{"formula": "4H-ZnS", "measured": "volume 19.81 Å³/atom (4-layer polytype, diffraction)", "xc": "DFT (PBE)", "volume per atom [Å3/atom]": 20}
{"formula": "cubic ordered W0.75Mo0.25", "sg": "Pm-3m", "xc": "DFT (PBEsol)", "volume per atom [Å3/atom]": 16}